LiF (Fm-3m) (-0.5% biaxial strain in the (111) plane) was studied in PET-OMat-S (machine-learned potential), where its cell volume per atom equals 8.3 Å^3/atom. Experiment gives unstrained LiF (Fm-3m) a volume of 8.17 Å³/atom (diffraction).
ErMoGa5 (P4/mmm) was studied in r2SCAN meta-GGA, where its cell volume per atom equals 18.3 Å^3/atom.
Within DFT (PBEsol), ordered Ge0.75Si0.25 (P-4m2) (under uniaxial strain of +4.5% in the [001] direction) is found to have a cell volume per atom of 22.5 Å^3/atom.
Within r2SCAN meta-GGA, ThAlGe (I41md) is found to have a cell volume per atom of 22.5 Å^3/atom.
AlBN2 (Cm) ((001) plane strained biaxially by +1%) was studied in DFT-LDA, where its cell volume per atom equals 8.9 Å^3/atom.
Cd4MnSe5 (I-4) was studied in r2SCAN+rVV10, where its cell volume per atom equals 27.6 Å^3/atom.
Within DFT-LDA, AuCu3-type YIn3 (Pm-3m) ((001) plane strained biaxially by -3%) is found to have a cell volume per atom of 22.2 Å^3/atom. In experiments on unstrained YIn3 (Pm-3m), the volume is 24.33 Å³/atom (diffraction).
Cs3Au3Sb2 (R-3m) was studied in r2SCAN meta-GGA, where its cell volume per atom equals 37.8 Å^3/atom.